Th3P4-type La3Se4; first-order quasi-harmonic phonons in HSE06 (with r2SCAN's k-mesh correction); average linear thermal expansion coefficient at 300 K (HSE06): 20.4 ppm/°C; thermodynamic Grüneisen parameter at 300 K calculated with the HSE06 hybrid functional: 2.69; thermal pressure coefficient γV at 300 K calculated with HSE06: 4.14 MPa/K; HSE06 bulk modulus (Reuss average) at 300 K: 63.5 GPa; isobaric molar heat capacity at 300 K using the HSE06 hybrid functional: 182.0 J/(mol K); HSE06 volume at 300 K including vibrational effects: 27.02 Å^3/atom [observed: volume 26.45 Å³/atom (diffraction)]
phenakite (Be2SiO4); first-order quasi-harmonic phonons in HSE06 (with r2SCAN's k-mesh correction); average linear thermal expansion coefficient at 300 K (HSE06): 3.0 ppm/°C; mean linear thermal expansion coefficient from 300 to 1000 K calculated with HSE06: 5.5 ppm/°C; thermodynamic Grüneisen parameter at 300 K calculated with the HSE06 hybrid functional: 0.65; thermal pressure coefficient γV at 300 K calculated with HSE06: 1.66 MPa/K; HSE06 bulk modulus (Reuss average) at 300 K: 183.5 GPa; isobaric molar heat capacity at 300 K using the HSE06 hybrid functional: 95.9 J/(mol K) [observed: linear thermal expansion coefficient 6.4 10⁻⁶/K (phenacite), Grüneisen parameter 1.02 (phenacite, high-temperature limit, thermal expansion), bulk modulus 208.6 GPa (phenakite, 298 K), heat capacity 93.5 J/(mol K) (phenakite, 298.15 K)]
YLa3O6 (Ia-3); first-order quasi-harmonic phonons in HSE06 (with r2SCAN's k-mesh correction); average linear thermal expansion coefficient at 300 K (HSE06): 7.9 ppm/°C; mean linear thermal expansion coefficient from 300 to 1000 K calculated with HSE06: 8.8 ppm/°C; thermodynamic Grüneisen parameter at 300 K calculated with the HSE06 hybrid functional: 1.41; thermal pressure coefficient γV at 300 K calculated with HSE06: 2.86 MPa/K; HSE06 bulk modulus (Reuss average) at 300 K: 118.8 GPa; isobaric molar heat capacity at 300 K using the HSE06 hybrid functional: 215 J/(mol K)
Ga2Mg2SeS4 (P-3m1); first-order quasi-harmonic phonons in HSE06+D3 (with r2SCAN's k-mesh correction); average linear thermal expansion coefficient at 300 K (HSE06): 9.3 ppm/°C; mean linear thermal expansion coefficient from 300 to 1000 K calculated with HSE06: 10.2 ppm/°C; thermodynamic Grüneisen parameter at 300 K calculated with the HSE06 hybrid functional: 0.71; thermal pressure coefficient γV at 300 K calculated with HSE06: 1.30 MPa/K; HSE06 bulk modulus (Reuss average) at 300 K: 44.1 GPa; isobaric molar heat capacity at 300 K using the HSE06 hybrid functional: 200.7 J/(mol K)